Computed values

| crystal | space group | system | theory | result | measured |
|---|---|---|---|---|---|
| Ca5Sn2As6 | Pbam | Sb-for-Sn substitution, at the chemical potential limit most favorable to the defect | r2SCAN+rVV10 with HSE06 band edges | defect formation enthalpy with the Fermi energy at midgap 0.76 eV | - |
| Li4Co2(PO4)F5 | Cmc21 | - | r2SCAN+U | elastic shear modulus 37 GPa; Young's modulus 94 GPa | - |
| K3SrNb2Mo2O12 | C2/c | double counting: following, bands: r2scan, kelvin: 600 | r2SCAN+DMFT at 600 K | magnetic-ion PDOS normalized to the total DOS at the poorer DMFT gap edge (0 when the gap is absent or determined by a wide band) 0.00 % | - |
| Sr3Ga2Ge4 | C2/m | - | r²SCAN | B0 50 GPa | - |
| 4H-ZnS | P63mc | interstitial Ag | the study of a defect in DD-RSH-CAM (with r2SCAN's lattice and size correction) | depth of the defect donor level below the conduction band edge (DD-RSH-CAM functional) 0.09 eV; min(ET − EV, EC − ET) for the deepest defect level in DD-RSH-CAM 0.09 eV | - |
| Mg5MnAu6 | Immm | - | r²SCAN | elastic stiffness constant C44 58.9 GPa; elastic stiffness constant C55 14.7 GPa; elastic stiffness constant C66 59.4 GPa | - |
| NaCaScCl6 | P-31c | - | HSE06 | computed VBM–CBM gap 5.48 eV | - |
| Si-III | - | - | modified Tersoff (force field) | volume per atom 18.1 Å^3/atom | volume 18.26 Å³/atom (diffraction) |
| La5Cu4AuAl15 | I4mm | (1110) surface, terminated by Cu4Au over La5Al10 and, on the other side, terminated by 5 Al over La5Al10 | r²SCAN | mean surface energy γ 1.28 J/m2; average isotropic surface stress (positive = tensile) 0.9 N/m | - |
| Hg3Zn2S5 | R3m | - | MACE-MPA-0+D3(BJ) (machine-learned potential) | B0 61 GPa | - |
| SrMoSbO6 | P-31c | - | r2SCAN+U | net spin moment 0.00 μB/atom | - |
| Mg3BN3 | P4/mmm | uniaxially strained by +1.5% along [001] | PBEsol | computed VBM–CBM gap 0.28 eV | - |
| Pd4Cu5 | I4/mmm | - | r²SCAN | ε1 at 633 nm -11; imaginary permittivity ε″ at 633 nm 16 | - |
| Ru2VGa | Fm-3m | (111) surface, terminated by a half-occupied layer of Ru over V | r²SCAN | work function Φ 4.18 eV | - |
| Pnma GdGaO3(100) on Fm-3m Na2Te(110) | - | - | r2SCAN+rVV10 | ideal work of separation 1.14 J/m2; shortest interatomic distance across the interface 2.23 Å; potential step due to the interface dipole 0.33 eV | - |
| Cs4NaCd3F12 | Im-3m | - | r²SCAN | cadmium electric field gradient (EFG) asymmetry parameter 0.00 | - |